Computed values

r2SCAN meta-GGA gives Ca5LaGa6 (space group Cmmm) a colour CIELAB (L*) of 81, a colour CIELAB (a*) of 3, a colour CIELAB (b*) of -1 and a colour CIELAB (C*) of 3.
r2SCAN+rVV10 gives Sb2SeS2 (space group Pnma) an electron mass (along b) of 0.089 m_e, an electron mass (along c) of 0.87 m_e and an electron mass (along a) of 1.0 m_e.
r2SCAN meta-GGA predicts that triiron silicide (space group Fm-3m) has a shear modulus of 50 GPa and a Young's modulus of 137 GPa. Experiment gives it a shear modulus of 88 GPa (experimental value quoted from Rausch and Kayser) and a Young's modulus of 203.07 GPa.
r2SCAN+rVV10 gives (C3H5ON2)(NO3) (space group Cc) a gap slope with pressure of -47.2 meV/GPa, a computed gap slope with log volume of 0.89 eV, a computed least direct gap slope with log volume of 0.02 eV and a hydrostatic bulk modulus of 18.8 GPa.
r2SCAN meta-GGA predicts that KNOF2 (space group Pnma) has a rms displacement at 298 K (O, a) of 0.227 Å, a rms displacement at 298 K (O, b) of 0.201 Å, a rms displacement at 298 K (O, c) of 0.177 Å, a rms displacement at 298 K (F, a) of 0.188 Å, a rms displacement at 298 K (F, b) of 0.146 Å and a rms displacement at 298 K (F, c) of 0.195 Å.
r2SCAN+rVV10 predicts that CsTlHgSe2 (space group P2/c) has a band centre from the valence band top (filled shells, Hg 5d) of -7.07 eV, an electrons per atom (filled shells, Se 4p) of 4.8 and a band centre from the valence band top (filled shells, Se 4p) of -1.82 eV.
r2SCAN+rVV10 with HSE06 band edges gives the Mo2N(101)/CaF2(111) interface (remark: this method failed a lab check: a barrier's change between two metals on one substrate) an electron barrier of 2.39 eV and a hole barrier of 7.10 eV.
r2SCAN meta-GGA predicts that V2Ni9Cu (space group P4/mmm) has a field gradient Vzz (V) of 0.27 ×10²¹ V/m², a field gradient's asymmetry (V) of 0.00, a quadrupole coupling size (V) of 0.336 MHz, a highest NQR line (V) of 0.072 MHz, a field gradient Vzz (Cu) of 0.40 ×10²¹ V/m² and a field gradient's asymmetry (Cu) of 0.00.